Simulation summary

With r2SCAN+rVV10, we obtain for C4H4FN3O [P21/c, No. 14] an enthalpy of formation of -0.4 eV per atom.

With DFT-r2SCAN, we obtain for NaLiHgO2 [P3m1, No. 156] an enthalpy of formation of -1.2 eV per atom.

Calculations on HfPdNiZn [F-43m, No. 216] with MACE-MPA-0 (machine-learned potential) yield an enthalpy of formation of -0.5 eV per atom.

With HSE06+D3(BJ), we obtain for ZrTi3Te8 [R-3m, No. 166] (remark: doubtful: it includes the strain energy of another functional's geometry) an enthalpy of formation of -0.8 eV per atom.

Calculations on Ho5Os4Ge10 [P4/mbm, No. 127] with DFT-r2SCAN yield an enthalpy of formation of -0.6 eV per atom.

Calculations on RhGe [P21/c] with DFT-r2SCAN yield an enthalpy of formation of -0.5 eV per atom. In experiments on RhGe (Pnma), the formation enthalpy is -113.8 kJ/mol, or -0.5897 eV/atom (direct synthesis calorimetry).

Calculations on Lu6Al2CO [P4/mmm] (1 + 1 superlattice) with MS2 (remark: doubtful: it includes the strain energy of another functional's geometry) yield an enthalpy of formation of -0.9 eV per atom.

With r2SCAN+rVV10, we obtain for CH6CdCl3N3 [Pnma, No. 62] an enthalpy of formation of -0.7 eV per atom.

With PBEsol+D3, we obtain for SnGe2 [I41/amd, No. 141] (remark: doubtful: it includes the strain energy of another functional's geometry) an enthalpy of formation of 0.0 eV per atom.

Calculations on Cs3AlSb2 [Ibam, No. 72] with r2SCAN+rVV10 yield an enthalpy of formation of -0.6 eV per atom.

With r2SCANh, we obtain for AgCuZnGeTe4 [I-4] an enthalpy of formation of -0.3 eV per atom.

With DFT-r2SCAN, we obtain for Rh6AuZn5 [Immm, No. 71] an enthalpy of formation of -0.3 eV per atom.

With r2SCAN+rVV10, we obtain for Cs3LaHo2Se6 [C2/m, No. 12] an enthalpy of formation of -2.1 eV per atom.

With DFT-HSE06, we obtain for Ba6CdAu [I4/mmm, No. 139] an enthalpy of formation of -0.2 eV per atom.

With r2SCAN-L, we obtain for NiCo3Al2 [P4/mmm, No. 123] (remark: doubtful: it includes the strain energy of another functional's geometry) an enthalpy of formation of -0.3 eV per atom.

With DFT-r2SCAN, we obtain for Hf2TiCu [P4/mmm, No. 123] an enthalpy of formation of -0.1 eV per atom.

Calculations on VNbC [R3m, No. 160] with DFT-PBEsol yield an enthalpy of formation of -0.4 eV per atom.

With DFT-PBEsol, we obtain for Zr3NbAl2C2 [P-6m2, No. 187] an enthalpy of formation of -0.7 eV per atom.

With r2SCAN+rVV10, we obtain for NH4B11O16(OH)2 [C2/c, No. 15] an enthalpy of formation of -2.2 eV per atom.

Calculations on Sr3MgPdO6 [R-3c, No. 167] with DFT-r2SCAN yield an enthalpy of formation of -2.5 eV per atom.

With DFT-HSE06, we obtain for Rb3K2CuAsP [R-3m, No. 166] (R-3m-type order, 0% pairs of dissimilar atoms) an enthalpy of formation of -0.3 eV per atom.

Calculations on CsBa2LaBr8 [Pmmm] with r2SCAN+rVV10 yield an enthalpy of formation of -2.3 eV per atom.

With AM05, we obtain for Ga3AlBP5 [R3m, No. 160] (remark: doubtful: it includes the strain energy of another functional's geometry) an enthalpy of formation of -0.3 eV per atom.

With PET-OMat-S (machine-learned potential), we obtain for CaPt5 [P6/mmm] an enthalpy of formation of -0.5 eV per atom.

Calculations on BaSrCrTaO6 [F-43m, No. 216] with DFT-r2SCAN (remark: not the ground state) yield an enthalpy of formation of -3.1 eV per atom.

Calculations on Sr2Mg2GaSn [Pmc21, No. 26] with DFT-r2SCAN yield an enthalpy of formation of -0.5 eV per atom.

Calculations on HfMoGe2 [Imm2, No. 44] with MS-PBEl yield an enthalpy of formation of -0.1 eV per atom.

With PET-OMAD-S (machine-learned potential), we obtain for Ag4Hg2SiGeSe4Te4 [C2, No. 5] an enthalpy of formation of -0.1 eV per atom.

Calculations on CaCd2P2 [P-3m1, No. 164] with DFT-r2SCAN yield an enthalpy of formation of -0.7 eV per atom.

With DFT-r2SCAN, we obtain for Mn4Ga11 [P-1, No. 2] an enthalpy of formation of -0.1 eV per atom.

Calculations on Hf3FeN [Cmcm, No. 63] with DFT-r2SCAN yield an enthalpy of formation of -0.9 eV per atom.

Calculations on Sr5Tl3 [I4/mcm, No. 140] with DFT-PBEsol yield an enthalpy of formation of -0.4 eV per atom.